Computed values

formula & space group & case & theory & remark & result & measured \\
\hline
SiAsH & P2$_1$/m, monoclinic & - & r2SCAN+rVV10 & - & calculated E$_{gap}$ 1.41 eV & - \\
CuAu-ordered Ga$_{0.5}$Al$_{0.5}$N & P$\bar{4}$m2, tetragonal & - & GGA-PBEsol & - & mean atomic volume 10.9 Å3/atom & - \\
Co$_2$Na$_3$SbO$_6$ & C2/m, monoclinic & - & PBEsol+DMFT at 600 K & - & proportion of states on the magnetic ions at the poorer edge of the DMFT band gap, defined as 0 if the gap is absent or set by a broad band 0.0 %; mean persistent Co moment (DMFT) 2.9 Bohr magnetons & - \\
GaTl$_2$LiF$_6$ & Fm$\bar{3}$m, cubic & - & HSE & - & magnetization M 0.00 μ_B/atom & - \\
BiBr$_2$F & Immm, orthorhombic & - & vdW-DF-cx, at 0 K, by one route & - & spontaneous polarization P$_s$ 0.0 μC/cm² & - \\
4H-SiC, doped with 10^20.2 cm⁻³ Al, grown at 2200 °C with anion share 0.8 & - & - & r2SCAN & in holes, at the solubility limit & doping limit in cm⁻³ (log10) 20.62 & - \\
In$_2$Au & Fm$\bar{3}$m, cubic & pressurized to 8 GPa & WC & - & near-Fermi-level density of states (DOS, window half-width ≈ 0.2 eV) 0.314 states/eV per atom; mean Fermi speed 12.26 10⁵ m/s & - \\
Au$_3$CsSe$_2$ & P$\bar{3}$m1, trigonal & - & GGA-PBEsol & without LO-TO splitting & highest-frequency Γ mode without LO–TO splitting 247 1/cm & - \\
AlSb & F-43m & +1% biaxial strain in the (001) plane & GGA-PBEsol & - & mean atomic volume 29.4 Å3/atom & unstrained AlSb (F-43m): volume 28.86 Å³/atom (diffraction) \\
beta-Sn & I4$_1$/amd, tetragonal & pressurized to 4.5 GPa & GGA-PBEsol & - & relative change in volume ΔV/V$_0$ -6.555 % & - \\
AlTaO4 & I41md & - & r²SCAN & without LO-TO splitting & highest-frequency Γ mode without LO–TO splitting 891 1/cm & - \\
LiIrSe₂ & P3̄m1, trigonal & - & r²SCAN & - & clamped-ion dielectric permittivity ε(∞) 12.49; min ω$_{opt}$(Γ) 176 1/cm; frequency of the highest optical mode at the Γ point (LO–TO splitting included) 354 1/cm & - \\
cristobalite-like BPO$_4$ & - & (001) in-plane biaxial strain of +1% & TASK & - & CBM effective mass 0.61 m_0 & - \\
VK$_3$O$_4$ & Pnma, orthorhombic & - & r²SCAN & - & ρ 2.88 g/cm³; energy of cohesion 4.68 eV per atom & - \\
MgI & P-3m1 & - & rev-vdW-DF2 & - & mean atomic volume 36.9 Å3/atom & - \\
Sn$_3$LiSe$_4$ & Pm$\bar{3}$m, cubic & - & linear response in PBEsol & - & λ$_e$-ph 0.79 & - \\